Simulation summary

| Crystal | Symmetry | System | Functional | Remark | Result | measured |
|---|---|---|---|---|---|---|
| Ge1 La1 Re4 Si1 | Amm2 | - | r2SCAN | - | mean net atomic charge of La from Bader analysis 1.56 e; mean net atomic charge of Re from Bader analysis -0.12 e; mean net atomic charge of Ge from Bader analysis -0.70 e; mean net atomic charge of Si from Bader analysis -0.39 e | - |
| InSe | F-43m | - | r2SCAN+D4 | - | calculated electronic band gap 0.00 eV | InSe (phase not stated): band gap 1.2 eV (approximate) |
| L12 YTl3 | - | - | PET-OMAD-S (machine-learned potential) | - | atomic volume 25.5 Å³/atom | volume 25.63 Å³/atom (diffraction) |
| half-Heusler LiInGe | - | holes | r2SCAN + spin-orbit coupling | The undoped crystal's own electrons and holes change the coefficient by 10 μV/K or more up to 10¹⁸ per cm³ at 300 K, up to 10¹⁹ at 600 K and up to 10²⁰ at 900 K, and the second set's often at heavier doping and lower temperature too. Those values, of which some even have their sign reversed, hang on the gap, and on giving electrons and holes the same relaxation time. r2SCAN can close a real gap | S at carrier concentration 1e+18 cm⁻³ and T = 300 K 82 μV/K; S at carrier concentration 1e+19 cm⁻³ and T = 300 K 179 μV/K; S at carrier concentration 1e+20 cm⁻³ and T = 300 K 80 μV/K | - |
| film of W (110) [Im-3m] on BP (110) [F-43m] | - | - | r2SCAN+rVV10 | this method failed a lab check: work of separation | interface separation energy 3.89 J/m2 | - |
| H1 Li3 O5 W1 | P1 | (1 1 0) surface plane | r2SCAN | - | surface energy γ 0.53 J/m2 | - |
| Mo1 Ru3 | I4/mmm | - | MACE-MPA-0 (machine-learned potential) | - | enthalpy of formation 0.04 eV atom⁻¹ | - |
| C6 Mo2 Si3 V1 | P3m1 | +3% [1-100] uniaxial strain | r2SCAN | - | electronic DOS in a window of about ±0.4 eV centered on the Fermi energy 0.296 states/eV per atom; strain energy 9.523 meV atom⁻¹; uniaxial normal stress (compression negative) 8.892 GPa | - |
| C11H13N5 | P-1 | - | r2SCAN+rVV10 | - | atomic volume 9.3 Å³/atom | - |
| Ga1 K1 S4 Sn1 | I-4 | - | PBEsol | - | minimum optical phonon frequency ω_min at the Γ point (imaginary modes negative) 67.13 1/cm | - |
| Ge1 Mn1 Zn1 | Cmcm | - | r2SCAN | - | enthalpy of formation 0.03 eV atom⁻¹ | - |
| Ge4SeTe3 | Pm | at 2 GPa | HSE06 | - | calculated electronic band gap 0.51 eV | - |
| Ag10 Mg1 Sc1 | Imm2 | - | SevenNet-l3i5 (machine-learned potential) | - | shear sound speed (polycrystalline) 1.499 km/s; elastic Debye temperature θD 191.2 K | - |
| P1 Pt1 Sc1 | Pnma | (2 1 0) surface plane, outermost layer P, subsurface Sc | r2SCAN | - | surface energy γ 0.98 J/m2 | - |
| K1 Li2 Rb1 Se2 | P4mm | -1.5% isotropic strain within the (110) plane | HSE06 | - | calculated electronic band gap 3.44 eV | - |
| O6 Sb1 Sc1 Sr2 | I4/m | under biaxial strain of +1.6% in the (110) plane, other dimensions fixed | r2SCAN+rVV10 | - | strain energy 8.045 meV atom⁻¹; average in-plane stress (σxx + σyy)/2 (tensile > 0) 5.982 GPa | - |
| Ba1 Ga2 Ni1 | Cmcm | Cu substituting for Ni, 1 of 8 replaced | PBEsol | - | substitutional energy 0.34 eV | - |
| Fe1 K1 O3 | Pm-3m | at the lattice parameters of KOsO3 | LDA (VWN) | - | calculated electronic band gap 0.00 eV | - |
| C4 Co1 Hg1 N4 S4 | I-4 | - | r2SCAN | - | energy above hull (E_hull) 293 meV atom⁻¹; E_coh 4.60 eV atom⁻¹; mass per unit volume 2.89 g/cm3; SOC-corrected formation energy 0.155 eV atom⁻¹ | - |
| Au1 In1 S2 | P-4m2 | - | r2SCAN | - | enthalpy of formation -0.40 eV atom⁻¹ | - |
| Fe4 Ge4 Hf2 Ti1 | Immm | - | MACE-MPA-0 (machine-learned potential) | - | minimum optical phonon frequency ω_min at the Γ point (imaginary modes negative) 49.02 1/cm | - |
| Hf2 Nb1 Zn2 | C2/m | - | r2SCAN | - | Fermi-level density of states g(EF) in the presence of SOC 0.69 per eV per atom; E_coh (SOC) 4.36 eV atom⁻¹ | - |
| Ca2 Ni1 P2 Pt1 | Pmc21 | along: 0 0 1 | r2SCAN | - | ideal tensile strength σ_ideal 7.6 GPa; strain at ultimate tensile strength (UTS) 6 % | - |
| In2 Sr1 Zn1 | Cmcm | - | r2SCAN | - | Im ε_inter at ħω = 3 eV 13; Im ε_inter at ħω = 5 eV 4.3 | - |
| O12 Ru3 Sr4 | Pmn21 | - | HSE06 | - | calculated Eg (one spin channel) 1.33 eV | - |
| 1T-TaSe2 | - | - | r2SCAN+rVV10 | - | resistivity × MFP, worst axis 39.7 ×10⁻¹⁶ Ω m² | - |
| Zr2InC MAX phase | - | - | HSE06 + spin-orbit coupling | - | intrinsic thermopower at 300 K with a scattering rate proportional to the density of states -14 μV/K; intrinsic thermopower at 600 K with a scattering rate proportional to the density of states -18 μV/K; intrinsic thermopower at 900 K with a scattering rate proportional to the density of states -17 μV/K | - |
| O1 Se1 Zr1 | P4/nmm | (0 0 1) surface plane | r2SCAN+rVV10 | - | surface ionization energy 6.49 eV | - |
| Hf3 N2 O3 | Cmcm | Cr substituting for Hf, frac. coords [0, 0.14, 0.56], Wyckoff symbol 8f | r2SCAN with HSE06 band edges | - | PL FWHM (300 K, electron capture, initial charge 0) 0.67 eV | - |
| C24H18Cl2N4O2 | P-1 | - | r2SCAN+rVV10 shifted to the HSE06 gap | - | calculated absorption threshold measured from the band-gap energy 0.00 eV; direct absorption edge (α = 10 μm⁻¹) 2.00 eV; ideal solar cell efficiency for a 0.5 μm thick absorber with direct absorption only 23.5 % | - |
| Re1 Te2 | P-1 | electron transport | HSE06 + spin-orbit coupling | - | S at carrier concentration 1e+18 cm⁻³ and T = 600 K -662 μV/K; S at carrier concentration 1e+19 cm⁻³ and T = 600 K -483 μV/K; S at carrier concentration 1e+20 cm⁻³ and T = 600 K -288 μV/K; S at carrier concentration 1e+21 cm⁻³ and T = 600 K -110 μV/K | - |
| Mg2 Pd3 Ti1 | P4/mmm | - | r2SCAN | - | abs. cross section per particle volume (small sphere in water, 400–700 nm) 22 μm²/μm³; abs. cross section per particle volume (small sphere in water, 700–1350 nm) 6.1 μm²/μm³ | - |